Calculated properties

Sr2PbO4 (space group P21/m), at 4 GPa by DFT-PBEsol => calculated band-gap energy 1.62 eV; vs experiment: Sr2PbO4 (orthorhombic Pbam) at ambient pressure: band gap 1.75 eV (powder, 300 K, UV-Vis diffuse reflectance)
Au$_4$Ba$_3$ (100) (space group Immm), t$_{film}$ = 10.9 Å by HISS => calculated band-gap energy 0.00 eV
Cu$_3$Ag$_5$ (space group P2/m), biaxially strained by -0.8% in the (001) plane by DFT-HSE06 => calculated band-gap energy 0.00 eV
ordered GeS$_{0.5}$Te$_{0.5}$ (space group Cm), biaxially strained by +1% in the (001) plane by DFT-HSE06 => calculated band-gap energy 0.90 eV
AlGa$_2$AsP$_4$ (space group Amm2) by SCAN => calculated band-gap energy 0.00 eV
TbScO$_3$ (terbium scandate) (space group Pnma), with r2SCAN cell and atomic positions by DD-r2SCANH (remark: 4f levels left out) => calculated band-gap energy 7.28 eV; vs experiment: TbScO3 (Pnma): optical gap 5.61 eV (extrapolated as a direct edge, at an unstated temperature, by spectroscopic ellipsometry, on a film)
Li5Ni3Co2O10 (space group P-1) by DFT-HSE06 => calculated band-gap energy 1.45 eV
(C$_{10}$H$_6$)(C$_8$H$_4$N$_2$) (space group P$\bar{1}$) by DFT-HSE06 => calculated band-gap energy 3.43 eV
Al$_4$Ga$_2$P$_3$Sb$_3$ (space group Pmm2) by DFT-HSE06 => calculated band-gap energy 1.14 eV
Co$_2$PdPt$_2$Mn (space group P4mm) by DFT-HSE06 => calculated band-gap energy 0.00 eV
Ca$_2$SiTe$_4$ (space group P2$_1$/m) by M06 => calculated band-gap energy 1.77 eV
USbAsO6 (space group Cm), 1 + 1 superlattice by vdW-DF-cx => calculated band-gap energy 1.43 eV